{"formula": "L12 Pt3Sn", "sg": "Pm-3m", "case": "at 3 GPa", "xc": "PET-OMAD-S (machine-learned potential)", "V/N [Å^3/atom]": 15.8, "measured": "Pt3Sn (Pm-3m) at ambient pressure: volume = 16.00 Å³/atom (diffraction)"}